Crystal, Space group, System, Theory, Result, measured
copper selenophosphate, #215, -, r2SCAN, lattice constant a 5.473 Å; density 5.443 g/cm³; mean distance to the nearest neighbour 2.347 Å; shortest distance from Cu to its first shell of neighbours 2.386 Å; longest distance from Cu to its first shell of neighbours 2.386 Å, -
Sr2CuF6, #64, -, PBEsol, lattice constant a 16.29 Å; lattice constant b 5.710 Å; lattice constant c 5.705 Å, "a = 16.446, b = 5.708, c = 5.708 Å (diffraction, on the paper's own axes)"
ordered HgSe0.5Te0.5, #160, "lithium substituting for mercury (Li_Hg) (site 1 of 8), 4.17% Li", r2SCAN, lattice constant a 4.495 Å; lattice constant c 88.17 Å; mean distance from the doped site to its 4 nearest neighbours 2.619 Å; change in volume per atom -0.992 %, -
lanthanum zirconium oxide pyrochlore, -, at 6 GPa, HSE06, lattice constant a 10.67 Å; density 6.265 g/cm³; mean distance to the nearest neighbour 2.143 Å; shortest distance from Zr to its first shell of neighbours 2.081 Å; longest distance from Zr to its first shell of neighbours 2.081 Å; change in volume -3.216 %, "La2Zr2O7 (Fd-3m) at ambient pressure: a = 10.795 Å (powder XRD at ambient conditions); La2Zr2O7 (pyrochlore, Fd-3m) at ambient pressure: density 6.05 g/cm³ (ceramic, theoretical X-ray density, XRD lattice constant)"
H4Hg2N2BrCl, Pmm2, +1.2% biaxial strain in the (001) plane, HSE06, lattice constant a 4.561 Å; lattice constant b 6.946 Å; lattice constant c 5.248 Å; density 5.479 g/cm³; mean distance to the nearest neighbour 1.526 Å; shortest distance from H to its first shell of neighbours 1.023 Å, -
hcp Sc, P63/mmc, -, vdW-DF3-opt2, lattice constant a 3.284 Å; lattice constant c 5.085 Å, "a = 3.31, c = 5.25 Å (hcp (A3))"
Ca2Pt2Al, #71, -, r2SCAN, lattice constant a 4.128 Å; lattice constant b 5.706 Å; lattice constant c 9.037 Å; density 7.759 g/cm³; mean distance to the nearest neighbour 2.736 Å; mean distance from Al to its 4 nearest neighbours 2.518 Å, -
Nb7Ru, #139, -, r2SCAN, lattice constant a 4.603 Å; lattice constant c 13.08 Å, -
B19 VPt, -, -, r2SCAN, lattice constant a 4.381 Å; lattice constant b 2.683 Å; lattice constant c 4.781 Å; density 14.54 g/cm³; mean distance to the nearest neighbour 2.666 Å; shortest distance from V to its first shell of neighbours 2.666 Å, a = 4.42 Å (on the paper's own axes)
CoZn6Pd, P4/mmm, at 5 GPa, r2SCAN, lattice constant a 3.721 Å; lattice constant c 7.372 Å; density 9.070 g/cm³; mean distance to the nearest neighbour 2.576 Å; shortest distance from Zn to its first shell of neighbours 2.557 Å; longest distance from Zn to its first shell of neighbours 2.682 Å, -
FeCo4Ni2, #160, -0.5% biaxial strain in the (0001) plane, PBEsol, lattice constant a 2.438 Å; lattice constant c 42.42 Å; density 9.329 g/cm³; mean distance to the nearest neighbour 2.436 Å; shortest distance from Ni to its first shell of neighbours 2.438 Å; longest distance from Ni to its first shell of neighbours 2.466 Å, -
Ge6Si5C5, #8, at 2 GPa, PBEsol, lattice constant a 13.61 Å; lattice constant b 3.074 Å; lattice constant c 12.65 Å; density 4.625 g/cm³; mean distance to the nearest neighbour 1.936 Å; shortest distance from Si to its first shell of neighbours 1.853 Å, -
Zr7Te, Fm-3m, -, r2SCAN, lattice constant a 8.973 Å, -
zircon-type holmium vanadate, -, -, r2SCAN+D4, lattice constant a 7.072 Å; lattice constant c 6.241 Å, "a = 7.06, c = 6.25 Å (diffraction)"
Mo2Au, #69, -, r2SCAN, lattice constant a 3.279 Å; lattice constant b 4.348 Å; lattice constant c 13.61 Å; density 13.31 g/cm³; mean distance to the nearest neighbour 2.702 Å; mean distance from Mo to its 12 nearest neighbours 2.871 Å, -
Sr2Si5N8, #31, -, vdW-DF3-opt2, lattice constant a 5.720 Å; lattice constant b 6.835 Å; lattice constant c 9.361 Å, -